Calculations on the (110) surface of NbW in P4/nmm (11.2 Å film) with PBEsol yield a work function of 3.99 eV.
Experiment gives InSe (R3m) a work function of 4.5 eV ((001) face, XPS secondary-electron cutoff). Calculations on a (001) slab of B1 indium(II) selenide (17.4 Å thick film) with PBEsol yield a work function of 4.25 eV.
With r²SCAN, we obtain for a (101) slab of tetragonal Ag3Mg4 in I4/mmm (top layer half a layer of Ag, then Ag and Mg) a work function of 3.77 eV.
With r²SCAN, we obtain for the (112) surface of Mn2Au5 in C2/m a work function of 4.77 eV.